Simulation summary

We ran r2SCAN on Ca2Co2Ga3 (C2/m) and found that its mean Bader effective charge Q_B of Ca is 1.32 e, its mean Bader effective charge Q_B of Co is -0.69 e and its mean Bader effective charge Q_B of Ga is -0.42 e.

When Y2ZrN3 (I4/mmm, no. 139) is calculated with r2SCAN (remark: metallic, and in good metals electrons carry most of the heat), the K/μ is 1.35, the longitudinal wave speed c_L is 7.82 km s⁻¹, the transverse sound velocity is 4.78 km s⁻¹, the mean sound velocity v_m is 5.27 km s⁻¹, the Debye temperature θ_D is 657 K and the minimum lattice thermal conductivity κ_min is 1.7 W/m·K.

When p-type conduction in ZrOTe (P4/nmm, no. 129) is calculated with r2SCAN with spin–orbit coupling (remark: The undoped crystal's own electrons and holes change the coefficient by 10 μV/K or more up to 10¹⁸ per cm³ at 600 K and up to 10¹⁹ at 900 K, and the second set's often at heavier doping and lower temperature too. Those values hang on the gap, and on giving electrons and holes the same relaxation time. r2SCAN usually makes a gap too narrow. HSE06 gives these bands a gap of 1.04 eV), the Seebeck coefficient S at T = 300 K and doping concentration 1e+18 cm⁻³ is 423 uV/K, the Seebeck coefficient S at T = 300 K and doping concentration 1e+19 cm⁻³ is 236 uV/K, the Seebeck coefficient S at T = 300 K and doping concentration 1e+20 cm⁻³ is 118 uV/K and the Seebeck coefficient S at T = 300 K and doping concentration 1e+21 cm⁻³ is 52 uV/K.

We ran r2SCAN+rVV10 on a SnAs2Te4(0001) slab (R-3m, no. 166) and found that its surface energy per unit area is 0.17 J/m2.

We ran r2SCAN+rVV10 on C5H10Cl2O2 (Cc, no. 9) and found that its electron density-of-states effective mass is 6.6 m₀, its N_c at 300 K is 4.2e+20 cm^-3, its energy separation between the two lowest conduction bands is 0.00 eV, its hole effective mass m_p* is 13 m₀, its effective hole mass for density of states calculations is 16 m₀ and its N_V (300 K) is 1.6e+21 cm^-3.

We ran r2SCAN on Y2HfAg (P4/mmm, no. 123) and found that its plasma frequency is 3.60 eV, its Fermi velocity v_F (rms) is 3.63 ×10⁵ m/s, its λ × ρ_0 is 14.7 ×10⁻¹⁶ Ω m², its smallest intraband plasma frequency is 3.17 eV, its largest intraband plasma frequency is 3.79 eV and its best-axis ρλ is 12.9 ×10⁻¹⁶ Ω m².

We ran r2SCAN+rVV10 on MnInAlSe4 (I-4) and found that its ΔH_f is -0.87 eV per atom.

We ran BEEF-vdW on Mg2Cd2PdPtCu6 (R3m, no. 160) (remark: doubtful: it includes the strain energy of another functional's geometry) and found that its ΔH_f is -0.21 eV per atom.

When ZnGa2SnN4 (Pna21, no. 33) is calculated with r2SCAN, the atomic volume is 12.3 Å³/atom.

When Y4BSe2S (I-4m2, no. 119) is calculated with r2SCAN, the mean Bader effective charge Q_B of Y is 1.75 e, the mean Bader effective charge Q_B of B is -2.29 e, the mean Bader effective charge Q_B of Se is -1.54 e and the mean Bader effective charge Q_B of S is -1.61 e.

When K2InPuCl8 (P2/m, no. 10) is calculated with r2SCAN+rVV10, the magnetisation μ_0M is 0.16 T.

When Zr5GeBi2 (Pbam, no. 55) is calculated with r2SCAN, the Im ε_inter at ħω = 3 eV is 12 and the Im ε_inter at ħω = 5 eV is 11.

We ran LDA on CO2-I (at 4 GPa) and found that its softest optical mode frequency at q = 0 (negative if unstable) is 117.5 cm^-1.

When CdBr2 (P63mc, no. 186) is calculated with HSE06, the calculated monolayer bandgap E_g is 4.57 eV.

When a substitutional Cd dopant (Cd_{Ge}) in diamond-cubic Ge (in the growth limit that most favours this defect) is calculated with r2SCAN with HSE06 band edges (remark: further charges may be stable), the formation energy (charge 0, Fermi level at VBM) is 1.73 eV, the formation energy (charge -1, Fermi level at VBM) is 1.92 eV and the formation energy (charge -2, Fermi level at VBM) is 2.32 eV.

We ran r2SCAN+rVV10 on C21H13CdNO4 (P-1) and found that its distance to the convex hull is 168 meV/atom, its cohesive energy is 5.46 eV per atom and its ρ is 1.86 g/cm3.

When amorphous In-Mg-W-O (cation ratio In:Mg:W = 50:30:20) is calculated with r2SCAN+rVV10 (remark: a learned potential made the glass), the Cahill-Pohl lower limit to the thermal conductivity at 300 K is 0.85 W/m·K, the high-temperature minimum thermal conductivity (Cahill model) is 0.93 W/m·K, the longitudinal acoustic (LA) sound velocity v_LA is 4.60 km s⁻¹ and the shear-wave velocity V_S is 2.36 km s⁻¹.

When CrTi2NbN4 (C2/m) is calculated with MACE-MPA-0 (machine-learned potential), the ΔH_f is -1.23 eV per atom.

We ran r2SCAN on TiVGeC (P63mc) and found that its real part of the dielectric function at 633 nm is 5.9 and its imaginary dielectric function ε_2(633 nm) is 17.

When BaYCuO3 (Cmcm) is calculated with r2SCAN, the n(O 2p) per atom summed over filled states is 5.1 and the occupied O 2p band center relative to the valence band maximum is -2.68 eV.

We ran r2SCAN+rVV10 on C17H13NO (P-1, no. 2) and found that its n(N 2p) per atom summed over filled states is 3.6 and its occupied N 2p band center relative to the valence band maximum is -3.40 eV.

In experiments on unstrained CoSi2 (Fm-3m), the volume is 12.87 Å³/atom (diffraction). We ran CHGNet 0.3.0 (machine-learned potential) on fluorite-type CoSi2 (Fm-3m, no. 225) (-3% axial strain in the [111] direction) and found that its atomic volume is 12.8 Å³/atom.

We ran r2SCAN on Y2Ni3Si5 (Ibam, no. 72) and found that its CIELAB lightness is 75, its CIE 1976 a* coordinate is 0.00, its b* coordinate in CIELAB colour space is 0.00 and its chroma (C*_ab) is 0.00.

When SrBiAuSe3 (P21/m, no. 11) is calculated with r2SCAN+rVV10, the ΔH_f is -0.93 eV per atom.